First-principles data

Cu$_2$S$_2$Tl (I4/mmm, #139); r2SCAN; average volume per atom 19 A^3/atom [observed: volume 19.09 Å³/atom (diffraction)]
GeNiW (P4/nmm, #129); MACE-MPA-0 (machine-learned potential); average volume per atom 13 A^3/atom
NdO$_3$Tb (P3m1, #156); r2SCAN; average volume per atom 15 A^3/atom
Ac$_2$Hf$_3$O$_9$ (P$\bar{3}$c1, #165); r2SCAN; average volume per atom 15 A^3/atom